First-principles data

We ran DFT (r2SCAN) on Sc₂Co₂Ge [C2/c] and found that its quadrupole coupling size (Co) is 14.7 MHz, its highest NQR line (Co) is 3.13 MHz, its field gradient Vzz (Ge) is -7.35 ×10²¹ V/m², its field gradient's asymmetry (Ge) is 0.17, its quadrupole coupling size (Ge) is 34.8 MHz and its highest NQR line (Ge) is 5.79 MHz. We ran DFT (r2SCAN) on CaV2O6 [P-31m] and found that its volume is 11.7 Å³ per atom. When Sr₈Cu₂Au [C2/m] is calculated with DFT (r2SCAN), the mean Bader basin volume (Sr) is 38.7 Å³, the mean Bader basin volume (Cu) is 55.0 Å³ and the mean Bader basin volume (Au) is 61.2 Å³. We ran r2SCAN+rVV10 on Ag₃Co(NH₃)₂(CN)₆ [C2/c] and found that its volume is 13.8 Å³ per atom. When it is measured, the volume is 14.94 Å³/atom (diffraction). We ran HSE12s on PdNb₂S₄Se₂ [C2/m] (+1% uniaxial deformation along [010], cell otherwise fixed) and found that its computed band gap is 0.00 eV. When Rb3NdTb2Se6 [C2/m] is calculated with r2SCAN+rVV10, the formation energy is -2.04 eV per atom. When Y₂Cu₄Zn₃Al [P4̄m2] is calculated with DFT (r2SCAN), the nearest neighbours (Cu–Zn) is 2.41 Å, the nearest neighbours (Cu–Al) is 2.48 Å and the nearest neighbours (Y–Cu) is 3.04 Å. We ran Boltzmann equation in PET-OMAD, on a structure that the potential relaxed and DFT didn't on ZrIrSb [F4̄3m] (temperature: 300) and found that its share of the lattice thermal conductivity that is tunnelling between modes at 300 K by the Boltzmann equation in a learned potential is 0.41 %, its share of the heat-carrying phonons' scattering that is by four-phonon collisions at 300 K by the Boltzmann equation in a learned potential is 6.2 %, its free path beyond which half of the heat is carried at 300 K by the Boltzmann equation in a learned potential is 46.7 nm, its lattice thermal conductivity along a at 300 K by the Boltzmann equation in a learned potential is 14.73 W/(m K), its lattice thermal conductivity along b at 300 K by the Boltzmann equation in a learned potential is 14.73 W/(m K) and its lattice thermal conductivity along c at 300 K by the Boltzmann equation in a learned potential is 14.73 W/(m K). When it is measured, the thermal conductivity is 9.3 W/(m K) (polycrystal, 97% dense, 300 K, laser flash) and the thermal conductivity is 9.5 W/(m K) (polycrystal, 97% dense, 300 K, laser flash).